{"compound": "CrRhAs (chromium rhodium arsenide)", "space_group": "P-62m", "method": "r2SCAN meta-GGA", "entropy of lattice vibrations at 50 K [J/(mol K)]": 8.1, "entropy of lattice vibrations at 100 K [J/(mol K)]": 30.9, "entropy of lattice vibrations at 200 K [J/(mol K)]": 70.5, "entropy of lattice vibrations at 298 K [J/(mol K)]": 97.8, "entropy of lattice vibrations at 600 K [J/(mol K)]": 148.5, "entropy of lattice vibrations at 1000 K [J/(mol K)]": 186.3}
{"compound": "CrVMo2O6 (chromium vanadium molybdenum oxide)", "space_group": "R3", "method": "r2SCAN+U", "entropy of lattice vibrations at 50 K [J/(mol K)]": 5, "entropy of lattice vibrations at 100 K [J/(mol K)]": 29, "entropy of lattice vibrations at 200 K [J/(mol K)]": 98, "entropy of lattice vibrations at 298 K [J/(mol K)]": 164, "entropy of lattice vibrations at 600 K [J/(mol K)]": 312, "entropy of lattice vibrations at 1000 K [J/(mol K)]": 433}
{"compound": "fischesserite AuAg3Se2", "method": "r2SCAN meta-GGA", "entropy of lattice vibrations at 50 K [J/(mol K)]": 70.8, "entropy of lattice vibrations at 100 K [J/(mol K)]": 147.6, "entropy of lattice vibrations at 200 K [J/(mol K)]": 241.8, "entropy of lattice vibrations at 298 K [J/(mol K)]": 300.0, "entropy of lattice vibrations at 600 K [J/(mol K)]": 403.2, "entropy of lattice vibrations at 1000 K [J/(mol K)]": 479.4, "lab value": "standard entropy = 290.8 J/(mol K) (powder, 298.15 K, EMF of solid-state galvanic cells)"}
{"compound": "Tutton salt Tl2Ni(SO4)2·6H2O", "method": "r2SCAN+U", "entropy of lattice vibrations at 50 K [J/(mol K)]": 90, "entropy of lattice vibrations at 100 K [J/(mol K)]": 202, "entropy of lattice vibrations at 200 K [J/(mol K)]": 384, "entropy of lattice vibrations at 298 K [J/(mol K)]": 533, "entropy of lattice vibrations at 600 K [J/(mol K)]": 877, "entropy of lattice vibrations at 1000 K [J/(mol K)]": 1184}
{"compound": "Ni2Ba2ClF7", "space_group": "P2_1/m", "method": "r2SCAN+U", "entropy of lattice vibrations at 50 K [J/(mol K)]": 31, "entropy of lattice vibrations at 100 K [J/(mol K)]": 103, "entropy of lattice vibrations at 200 K [J/(mol K)]": 239, "entropy of lattice vibrations at 298 K [J/(mol K)]": 340, "entropy of lattice vibrations at 600 K [J/(mol K)]": 536, "entropy of lattice vibrations at 1000 K [J/(mol K)]": 686}
{"compound": "EuGaSn", "space_group": "P63/mmc", "method": "r2SCAN meta-GGA", "entropy of lattice vibrations at 50 K [J/(mol K)]": 22.2, "entropy of lattice vibrations at 100 K [J/(mol K)]": 56.1, "entropy of lattice vibrations at 200 K [J/(mol K)]": 101.7, "entropy of lattice vibrations at 298 K [J/(mol K)]": 130.5, "entropy of lattice vibrations at 600 K [J/(mol K)]": 182.1, "entropy of lattice vibrations at 1000 K [J/(mol K)]": 219.9}
{"compound": "Ca3LaRhO6 (calcium lanthanum rhodium oxide)", "space_group": "R-3c", "method": "r2SCAN meta-GGA", "entropy of lattice vibrations at 50 K [J/(mol K)]": 16, "entropy of lattice vibrations at 100 K [J/(mol K)]": 62, "entropy of lattice vibrations at 200 K [J/(mol K)]": 164, "entropy of lattice vibrations at 298 K [J/(mol K)]": 248, "entropy of lattice vibrations at 600 K [J/(mol K)]": 421, "entropy of lattice vibrations at 1000 K [J/(mol K)]": 557}
{"compound": "CuSbTe2", "space_group": "Pnma", "method": "r2SCAN+rVV10", "entropy of lattice vibrations at 50 K [J/(mol K)]": 35.2, "entropy of lattice vibrations at 100 K [J/(mol K)]": 80.8, "entropy of lattice vibrations at 200 K [J/(mol K)]": 141.6, "entropy of lattice vibrations at 298 K [J/(mol K)]": 180.0, "entropy of lattice vibrations at 600 K [J/(mol K)]": 248.8, "entropy of lattice vibrations at 1000 K [J/(mol K)]": 299.2}
{"compound": "LiLa2ReO6 (lithium lanthanum rhenium oxide)", "space_group": "P2_1/c", "method": "r2SCAN meta-GGA", "entropy of lattice vibrations at 50 K [J/(mol K)]": 19, "entropy of lattice vibrations at 100 K [J/(mol K)]": 63, "entropy of lattice vibrations at 200 K [J/(mol K)]": 152, "entropy of lattice vibrations at 298 K [J/(mol K)]": 225, "entropy of lattice vibrations at 600 K [J/(mol K)]": 380, "entropy of lattice vibrations at 1000 K [J/(mol K)]": 502}
{"compound": "CsDyS2", "space_group": "P63/mmc", "method": "r2SCAN+rVV10", "entropy of lattice vibrations at 50 K [J/(mol K)]": 22.0, "entropy of lattice vibrations at 100 K [J/(mol K)]": 57.6, "entropy of lattice vibrations at 200 K [J/(mol K)]": 112.0, "entropy of lattice vibrations at 298 K [J/(mol K)]": 148.8, "entropy of lattice vibrations at 600 K [J/(mol K)]": 216.4, "entropy of lattice vibrations at 1000 K [J/(mol K)]": 266.8}
{"compound": "Ba2FeRuO6", "space_group": "Fm-3m", "method": "r2SCAN+U", "entropy of lattice vibrations at 50 K [J/(mol K)]": 13, "entropy of lattice vibrations at 100 K [J/(mol K)]": 56, "entropy of lattice vibrations at 200 K [J/(mol K)]": 148, "entropy of lattice vibrations at 298 K [J/(mol K)]": 224, "entropy of lattice vibrations at 600 K [J/(mol K)]": 381, "entropy of lattice vibrations at 1000 K [J/(mol K)]": 504}
{"compound": "BaSeO4", "space_group": "P21/c", "method": "r2SCAN meta-GGA", "entropy of lattice vibrations at 50 K [J/(mol K)]": 18.6, "entropy of lattice vibrations at 100 K [J/(mol K)]": 53.4, "entropy of lattice vibrations at 200 K [J/(mol K)]": 108.6, "entropy of lattice vibrations at 298 K [J/(mol K)]": 150.6, "entropy of lattice vibrations at 600 K [J/(mol K)]": 238.8, "entropy of lattice vibrations at 1000 K [J/(mol K)]": 310.8, "lab value": "BaSeO4 (Pnma): standard entropy = 175.73 J/(mol K)"}